DFT results

crystal  symmetry  system  observed  theory  result
KAlB₄H₁₆  Fddd  -  -  r2SCAN  energy separation ΔE to the next valence band 0.00 eV
Sc₂CaBaF₁₀  I4/mmm  -  -  r2SCAN  high-frequency edge of the phonon DOS 601 1/cm; highest LO phonon frequency at Γ 601 1/cm; DOS-weighted average phonon frequency ωav 274 1/cm; Debye temperature from the mean phonon frequency 526 K; widest gap in the phonon density of states 0 1/cm; zero-point energy 51.0 meV per atom
NiLa₂N₂  I4/mmm  double counting: following, bands: r2scan, kelvin: 600  -  r²SCAN+DMFT at 600 K, paramagnetic  theoretical paramagnetic-phase band gap from dynamical mean-field theory 0.0 eV; m*/m_band (DMFT) 1.10; DMFT-calculated electronic heat capacity coefficient per f.u. 0.9 mJ/(mol K²); largest screened local moment along one axis from paramagnetic DMFT 0.00 Bohr magnetons; largest DMFT instantaneous local moment m_inst along the spin quantisation axis 0.85 Bohr magnetons
BiTeI  P21/m  Bi vacancy, in equilibrium with the phases into which the crystal would decompose  -  r²SCAN+rVV10 with HSE06 band edges  defect formation energy with EF halfway between the VBM and CBM 1.87 eV
LaTaO4  P2/c  -  -  r2SCAN  lanthanum 5d occupation number per atom 1.1; lanthanum 5d band centre (filled states only, valence band top at zero) -2.63 eV; lanthanum 4f occupation number per atom 0.2; lanthanum 4f band centre (filled states only, valence band top at zero) -1.62 eV; tantalum 5d occupation number per atom 2.3; tantalum 5d band centre (filled states only, valence band top at zero) -3.29 eV
Fe₄MnNb₂Zr  R3m  -  -  r2SCAN  average volume per atom 14.6 Å^3/atom
In₃CuNi₂Mg₃  P6̄2m  -  -  r2SCAN  indium 5p occupation number per atom 2.9; normalized first moment of the occupied In 5p projected density of states about EF -3.23 eV
Cd₂CaK₃F₉  P3̄m1  -  -  r2SCAN  distance between the nearest cadmium and fluorine atoms 2.19 Å; distance between the nearest calcium and fluorine atoms 2.20 Å; distance between the nearest potassium and fluorine atoms 2.99 Å
Zn₂P₂S  I4̄m2  -  -  r²SCANh  enthalpy of formation -0.54 eV per atom
VIn₂MgF₆  Fm3̄m  -  -  r²SCAN+U  indium 5s occupation number per atom 1.8; indium 5s band centre (filled states only, valence band top at zero) -2.80 eV; indium 5p occupation number per atom 0.5; indium 5p band centre (filled states only, valence band top at zero) -5.94 eV; vanadium 3d occupation number per atom 3.4; vanadium 3d band centre (filled states only, valence band top at zero) -0.69 eV
zircon-type yttrium orthovanadate  -  -  band gap 3.7 eV (host lattice of activated phosphor)  PBE0  theoretical VBM–CBM gap 5.36 eV
SnW(PO4)2  C2/m  -  -  r²SCAN+U  ⟨q_Bader⟩(Sn) 1.62 e; ⟨q_Bader⟩(W) 2.64 e; ⟨q_Bader⟩(P) 3.88 e; ⟨q_Bader⟩(O) -1.50 e
Si₃Ge₂Sn(0 1 0) surface  Cm  4.0 Å film, hydrogen-capped  -  HSE06  VBM depth below vacuum 5.34 eV
Fe₂UCSi(1 0 0) surface  Cmcm  7.3 Å film  -  MACE-MPA-0 (machine-learned potential)  surface energy σ 2.10 J m-2
N₂O₃ (dinitrogen trioxide)  P2₁2₁2₁  -  -  r²SCAN+rVV10  enthalpy of formation -0.05 eV per atom
RbCuZrTe3  P21/m  -  -  r²SCAN+rVV10  enthalpy of formation -0.95 eV per atom
NiCaGe₂O₆  P2₁/c  -  NiCaGe2O6 (C2/c): ordered moment 2.09 μB (for Ni, 1.4 K, neutron powder diffraction)  HSE06  magnitude of the largest Ni magnetic moment within atomic spheres 1.71 Bohr magnetons
Sr2NiTiO6  Fm-3m  -  -  r²SCAN+SOC  split-off energy Δso 0.019 eV; magnitude of the valence-band spin splitting 0.00 meV; spin-splitting parameter α of the valence band 0.00 eV Å; spin splitting ΔCB 0.00 meV; linear spin-splitting coefficient of the conduction band 0.00 eV Å
Ga₄AuRuY₂  Amm2  Ru-99 Mossbauer data  -  r2SCAN  isomer shift at Ru nuclei with respect to a metallic Ru absorber -0.37 mm/s; quadrupole coupling eQV_zz at the Ru site 0.19 mm/s; electric field gradient Vzz at Ru 2.40 ×10²¹ V/m²; Ru-site field-gradient asymmetry parameter 0.17
PuTlLi₂O₆  R3  -  -  r²SCAN shifted to the HSE06 gap  no(589 nm) 2.61; refractive index n in the crystallographic c direction at λ = 589 nm 2.63
zinc-blende indium phosphide  F4̄3m  +5.4% shear strain between [001] and [110]  -  r2SCAN  E_strain 10.75 meV per atom; tangential stress 2.473 GPa
MnFeRuSi  F-43m  -  -  r2SCAN  400–700 nm absorption cross section per volume of a sphere in water in the small-particle limit 9.0 μm²/μm³; 700–1350 nm absorption cross section per volume of a sphere in water in the small-particle limit 4.9 μm²/μm³
Bi₈Ni₈SI  P4  -  -  r2SCAN  density of states at the Fermi level with spin-orbit coupling 0.55 per eV per atom
PdMn₃Ti₄  P4/mmm  -0.8% uniaxial strain along [110]  -  SevenNet-l3i5 (machine-learned potential)  average volume per atom 13.9 Å^3/atom
Ti₃C₂S  P6₃/mmc  -  -  r2SCAN  bare Drude plasma energy 2.50 eV; lowest bare plasma energy over all polarisations 2.26 eV; lowest plasmon excitation energy 22.44 eV; solar absorptivity of the opaque material 48 %; T_lum (film thickness 10 nm) 33 %; width of the hyperbolic region 0.00 eV
Ti2Sn3C5  R3m  -  -  PBEsol  lowest optical phonon frequency at Γ (imaginary shown as negative) 65.97 1/cm; mean electronic dielectric constant ε∞ 12.71; Tr(κL)/3 at 300 K 52.63 W/mK; in-plane (⊥ c) lattice thermal conductivity at 300 K 69.20 W/mK; mean κ_lat of the monoisotopic crystal at T = 300 K 65.22 W/mK; polarization-averaged long-wavelength refractive index 3.565
Tc₂NiCsO₈  P1̄  -  -  r²SCAN+U  electric field gradient Vzz at Cs 3.29 ×10²¹ V/m²; Cs-site field-gradient asymmetry parameter 0.88; magnitude of the Cs quadrupole coupling constant 0.273 MHz; highest-frequency Cs NQR line 0.054 MHz; electric field gradient Vzz at Ni 2.07 ×10²¹ V/m²; Ni-site field-gradient asymmetry parameter 0.42
PtNa₂S₂  Cmc2₁  -  -  r2SCAN  theoretical minimum direct band gap with spin-orbit coupling 1.82 eV
Au₂BaSiTe₄  I222  -  -  r²SCAN+rVV10  modulus of rigidity 9.8 GPa; Young's modulus E 26.2 GPa; Poisson's ratio σ 0.35; theoretical density 6.85 g/cm3; K 26.3 GPa; universal anisotropy factor AU 2.5
Rh₃Hf₅  P4/mmm  -  -  r2SCAN  stiffness matrix element C11 238 GPa; stiffness matrix element C12 143 GPa; stiffness matrix element C13 129 GPa; stiffness matrix element C33 207 GPa; stiffness matrix element C44 64.6 GPa; stiffness matrix element C66 71.4 GPa
LaMg9Al3  C2/m  -  -  r2SCAN  bare Drude plasma energy 4.19 eV; lowest bare plasma energy over all polarisations 3.41 eV; lowest plasmon excitation energy 11.80 eV; plasmonic figure of merit −ε′/ε″ at 633 nm 0.95; solar absorptivity of the opaque material 24 %; T_lum (film thickness 10 nm) 18 %
RuTaAs  F4̄3m  -  -  HSE06+SOC  intrinsic S at T = 900 K (DOS scattering model) -609 uV/K